DFT results

Sr2N (R-3m) by PBE => elastic stiffness c13 4.27 GPa, elastic stiffness c33 42.42 GPa, elastic stiffness c44 2.32 GPa, polycrystalline Poisson's ratio ν (Hill average) 0.320
AgCuAl (P3m1) by PBEsol => elastic stiffness c13 79.76 GPa, elastic stiffness c33 218.4 GPa, elastic stiffness c44 37.16 GPa, polycrystalline Poisson's ratio ν (Hill average) 0.353, aggregate compressional wave velocity V_P 4.784 km s⁻¹, speed of sound (shear waves, polycrystal) 2.281 km s⁻¹
bct Sn (I4/mmm) by PBE => elastic stiffness c13 46.45 GPa, elastic stiffness c33 45.05 GPa, elastic stiffness c44 20.45 GPa, unscreened plasma energy averaged over polarisation directions 10.83 eV, ω_p (basal plane) 10.96 eV, intraband plasma frequency ω_p (E ∥ c) 10.57 eV
CsInSe2 (I4/mcm) by PBEsol => elastic stiffness c13 7.94 GPa, elastic stiffness c33 73.19 GPa, elastic stiffness c44 9.63 GPa, polycrystalline Poisson's ratio ν (Hill average) 0.269, aggregate compressional wave velocity V_P 2.633 km s⁻¹, speed of sound (shear waves, polycrystal) 1.479 km s⁻¹
WGeTa (I4mm) by PBEsol => elastic stiffness c13 163.0 GPa, elastic stiffness c33 400.5 GPa, elastic stiffness c44 59.93 GPa, unscreened plasma energy averaged over polarisation directions 5.978 eV, ω_p (basal plane) 5.241 eV, intraband plasma frequency ω_p (E ∥ c) 7.231 eV
gamma-MoC, at p = 2.5 GPa by PBEsol => elastic stiffness c13 188.0 GPa, elastic stiffness c33 915.2 GPa, elastic stiffness c44 281.1 GPa, polycrystalline Poisson's ratio ν (Hill average) 0.222, aggregate compressional wave velocity V_P 9.085 km s⁻¹, speed of sound (shear waves, polycrystal) 5.429 km s⁻¹ [observed: MoC (hexagonal) at ambient pressure: Poisson's ratio 0.204]
NaSrSb (P-62m) by PBEsol => elastic stiffness c13 18.93 GPa, elastic stiffness c33 66.98 GPa, elastic stiffness c44 26.34 GPa, polycrystalline Poisson's ratio ν (Hill average) 0.205, aggregate compressional wave velocity V_P 3.868 km s⁻¹, speed of sound (shear waves, polycrystal) 2.355 km s⁻¹
Ru2Rh (P-3m1) by PBEsol => elastic stiffness c13 148.4 GPa, elastic stiffness c33 664.3 GPa, elastic stiffness c44 176.6 GPa, unscreened plasma energy averaged over polarisation directions 8.813 eV, ω_p (basal plane) 9.607 eV, intraband plasma frequency ω_p (E ∥ c) 6.957 eV
ZrTaSi2 (R-3m) by r2SCAN => elastic stiffness c13 115.5 GPa, elastic stiffness c33 184.3 GPa, elastic stiffness c44 105.1 GPa, unscreened plasma energy averaged over polarisation directions 4.375 eV, ω_p (basal plane) 4.383 eV, intraband plasma frequency ω_p (E ∥ c) 4.361 eV
VMoC (P3m1) by PBEsol => elastic stiffness c13 150.3 GPa, elastic stiffness c33 478.8 GPa, elastic stiffness c44 120.8 GPa, unscreened plasma energy averaged over polarisation directions 5.144 eV, ω_p (basal plane) 4.881 eV, intraband plasma frequency ω_p (E ∥ c) 5.634 eV
BaAlGa (P-6m2) by PBEsol => elastic stiffness c13 17.43 GPa, elastic stiffness c33 64.12 GPa, elastic stiffness c44 25.01 GPa, unscreened plasma energy averaged over polarisation directions 2.656 eV, ω_p (basal plane) 2.995 eV, intraband plasma frequency ω_p (E ∥ c) 1.792 eV
HfRuN (P3m1) by r2SCAN => elastic stiffness c13 149.5 GPa, elastic stiffness c33 377.0 GPa, elastic stiffness c44 51.10 GPa, unscreened plasma energy averaged over polarisation directions 4.471 eV, ω_p (basal plane) 3.819 eV, intraband plasma frequency ω_p (E ∥ c) 5.551 eV
InGa2AlAs4 (P-4m2) by PBEsol => elastic stiffness c13 49.49 GPa, elastic stiffness c33 100.5 GPa, elastic stiffness c44 47.09 GPa, polycrystalline Poisson's ratio ν (Hill average) 0.265, theoretical Vickers hardness (H_v, empirical model) 5.577 GPa, aggregate compressional wave velocity V_P 4.803 km s⁻¹
AgCu2Al (P-3m1) by PBEsol => elastic stiffness c13 90.31 GPa, elastic stiffness c33 239.6 GPa, elastic stiffness c44 46.80 GPa, unscreened plasma energy averaged over polarisation directions 7.282 eV, ω_p (basal plane) 7.410 eV, intraband plasma frequency ω_p (E ∥ c) 7.018 eV
TiSiC2 (R3m) by PBE => elastic stiffness c13 94.49 GPa, elastic stiffness c33 360.8 GPa, elastic stiffness c44 29.30 GPa, polycrystalline Poisson's ratio ν (Hill average) 0.331
Ga2AlP2As (I-4m2) by PBEsol => elastic stiffness c13 58.33 GPa, elastic stiffness c33 122.1 GPa, elastic stiffness c44 60.12 GPa, polycrystalline Poisson's ratio ν (Hill average) 0.254, theoretical Vickers hardness (H_v, empirical model) 7.134 GPa, aggregate compressional wave velocity V_P 5.994 km s⁻¹
TaNbCN (P3m1) by PBEsol => elastic stiffness c13 195.0 GPa, elastic stiffness c33 706.9 GPa, elastic stiffness c44 212.1 GPa, unscreened plasma energy averaged over polarisation directions 4.969 eV, ω_p (basal plane) 5.262 eV, intraband plasma frequency ω_p (E ∥ c) 4.323 eV
rutile SnO2, at p = 1.5 GPa by PBEsol => elastic stiffness c13 149.3 GPa, elastic stiffness c33 411.6 GPa, elastic stiffness c44 90.32 GPa, polycrystalline Poisson's ratio ν (Hill average) 0.307 [observed: SnO2 (P42/mnm) at ambient pressure: C44 103 GPa (single crystal, ultrasonic pulse superposition), Poisson's ratio 0.291 (polycrystal, 293 K); SnO2 (cassiterite (rutile structure), P42/mnm) at ambient pressure: C13 155.5 GPa (298 K), C33 449.6 GPa (298 K)]
ZnSiN2 (R3m), +1.5% (0001) biaxial strain by PBE+D3(BJ) => elastic stiffness c13 81.25 GPa, elastic stiffness c33 339.7 GPa, elastic stiffness c44 74.70 GPa, strain energy per atom 5.573 meV per atom, average in-plane stress (σ_xx + σ_yy)/2 (tensile > 0) 5.622 GPa, polycrystalline Poisson's ratio ν (Hill average) 0.271
alpha-alane (AlH3), at p = 5 GPa by PBEsol => elastic stiffness c13 34.34 GPa, elastic stiffness c33 153.6 GPa, elastic stiffness c44 69.56 GPa, polycrystalline Poisson's ratio ν (Hill average) 0.141, aggregate compressional wave velocity V_P 8.969 km s⁻¹, speed of sound (shear waves, polycrystal) 5.797 km s⁻¹
LaCu2 (P6/mmm) by r2SCAN => elastic stiffness c13 51.83 GPa, elastic stiffness c33 83.26 GPa, elastic stiffness c44 17.58 GPa, unscreened plasma energy averaged over polarisation directions 5.257 eV, ω_p (basal plane) 5.649 eV, intraband plasma frequency ω_p (E ∥ c) 4.370 eV
TiSi3C4 (P-4m2), -2% (001) biaxial strain by PBEsol => elastic stiffness c13 148.7 GPa, elastic stiffness c33 392.8 GPa, elastic stiffness c44 45.12 GPa, strain energy per atom 10.64 meV per atom, average in-plane stress (σ_xx + σ_yy)/2 (tensile > 0) -7.763 GPa, polycrystalline Poisson's ratio ν (Hill average) 0.343
InAuCuSb (P3m1) by PBEsol => elastic stiffness c13 65.73 GPa, elastic stiffness c33 172.1 GPa, elastic stiffness c44 44.37 GPa, unscreened plasma energy averaged over polarisation directions 6.699 eV, ω_p (basal plane) 7.091 eV, intraband plasma frequency ω_p (E ∥ c) 5.836 eV
RuIrCuAl (P4mm) by PBEsol => elastic stiffness c13 211.7 GPa, elastic stiffness c33 242.4 GPa, elastic stiffness c44 183.1 GPa, unscreened plasma energy averaged over polarisation directions 4.333 eV, ω_p (basal plane) 4.806 eV, intraband plasma frequency ω_p (E ∥ c) 3.182 eV
HgZnS2 (P3m1) by PBEsol => elastic stiffness c13 47.91 GPa, elastic stiffness c33 128.0 GPa, elastic stiffness c44 19.83 GPa, polycrystalline Poisson's ratio ν (Hill average) 0.349, aggregate compressional wave velocity V_P 3.947 km s⁻¹, speed of sound (shear waves, polycrystal) 1.901 km s⁻¹
chalcopyrite CuGaTe2 by PBEsol => elastic stiffness c13 44.59 GPa, elastic stiffness c33 78.52 GPa, elastic stiffness c44 35.46 GPa, polycrystalline Poisson's ratio ν (Hill average) 0.296, aggregate compressional wave velocity V_P 3.902 km s⁻¹, speed of sound (shear waves, polycrystal) 2.102 km s⁻¹ [observed: longitudinal speed of sound 3.98 km/s (roughly, by ultrasonic pulses), transverse speed of sound 2.072 km/s]
TaAlRu2 (P4/mmm) by PBEsol => elastic stiffness c13 151.2 GPa, elastic stiffness c33 448.9 GPa, elastic stiffness c44 117.2 GPa, unscreened plasma energy averaged over polarisation directions 3.585 eV, ω_p (basal plane) 4.059 eV, intraband plasma frequency ω_p (E ∥ c) 2.370 eV
AlCu (R-3m) by PBEsol => elastic stiffness c13 70.31 GPa, elastic stiffness c33 271.6 GPa, elastic stiffness c44 51.78 GPa, polycrystalline Poisson's ratio ν (Hill average) 0.331, aggregate compressional wave velocity V_P 5.656 km s⁻¹, speed of sound (shear waves, polycrystal) 2.843 km s⁻¹
NbIr (P4/mmm) by LDA => elastic stiffness c13 228.8 GPa, elastic stiffness c33 479.2 GPa, elastic stiffness c44 155.1 GPa, polycrystalline Poisson's ratio ν (Hill average) 0.321, aggregate compressional wave velocity V_P 5.401 km s⁻¹, speed of sound (shear waves, polycrystal) 2.772 km s⁻¹
ScB2 (P6/mmm), lattice parameters set to YB2 values by LDA => elastic stiffness c13 -5.71 GPa, elastic stiffness c33 217.1 GPa, elastic stiffness c44 106.7 GPa, polycrystalline Poisson's ratio ν (Hill average) 0.026, aggregate compressional wave velocity V_P 9.204 km s⁻¹, speed of sound (shear waves, polycrystal) 6.420 km s⁻¹
TaVC2 (P-6m2) by r2SCAN => elastic stiffness c13 142.2 GPa, elastic stiffness c33 739.0 GPa, elastic stiffness c44 53.40 GPa, unscreened plasma energy averaged over polarisation directions 4.788 eV, ω_p (basal plane) 5.350 eV, intraband plasma frequency ω_p (E ∥ c) 3.397 eV
Al2NP (R-3m) by PBE => elastic stiffness c13 87.86 GPa, elastic stiffness c33 312.9 GPa, elastic stiffness c44 73.24 GPa, polycrystalline Poisson's ratio ν (Hill average) 0.357, aggregate compressional wave velocity V_P 7.655 km s⁻¹, speed of sound (shear waves, polycrystal) 3.611 km s⁻¹